Calculated properties

tetragonal I (space group I4/mmm) / rev-vdW-DF2 / mean atomic volume 37.9 Å³ per atom [observed: I (Cmce): volume 41.15 Å³/atom (100 K, diffraction)]
MnRh5 (space group Amm2) / r2SCAN meta-GGA / mean atomic volume 13.7 Å³ per atom
orthorhombic W3Pb (space group Cmcm) / r2SCAN meta-GGA / mean atomic volume 19.8 Å³ per atom
rhombohedral In3Al2P2Sb3 (space group R3m), +3% biaxial strain parallel to (0001) / DFT (PBEsol) / mean atomic volume 29.8 Å³ per atom